Computed values

## Mn2Ni9As (P4/mmm, tetragonal)
r²SCAN results
Mn atomic magnetic moment μ(Mn): 3.54 μB

## C26H24Cl2CoN8O10S2 (P-1)
r²SCAN+rVV10 results
energy above the convex hull: 493 meV/atom
cohesive energy of the solid: 4.70 eV per atom
ρ: 1.78 g/cm3

## ordered Hf0.5Ti0.5Te2 (I-4m2, tetragonal)
GGA-PBEsol results
polycrystalline transverse sound velocity: 1.912 km s⁻¹
elastic-constant Debye temperature TD: 207.4 K

## PtBiTe (Pmn2_1, orthorhombic), under uniaxial strain of +1.6% in the [001] direction
DFT-LDA results
calculated bandgap energy: 0.00 eV
experiment: unstrained PtBiTe (pyrite type): band gap = 0 eV (a metal, no gap)

## Ag6Ge2O7 (P2_1, monoclinic), under uniaxial strain of -1% in the [001] direction
GGA-PBEsol results
average volume per atom: 14.3 Å^3/atom
experiment: unstrained Ag6Ge2O7 (P21): volume = 14.50 Å³/atom (diffraction)

## LaV3O6 (P42/n)
r²SCAN+U results
ρ: 5.75 g/cm3

## Fr2LaInBr6 (Fm-3m, cubic)
r²SCAN+rVV10 results
average volume per atom: 43.2 Å^3/atom

## ScGaO3 (C2/m, monoclinic)
r²SCAN results
ρ: 4.59 g/cm3
formation energy with respect to competing phases: 0 meV/atom
cohesive energy of the solid: 6.05 eV per atom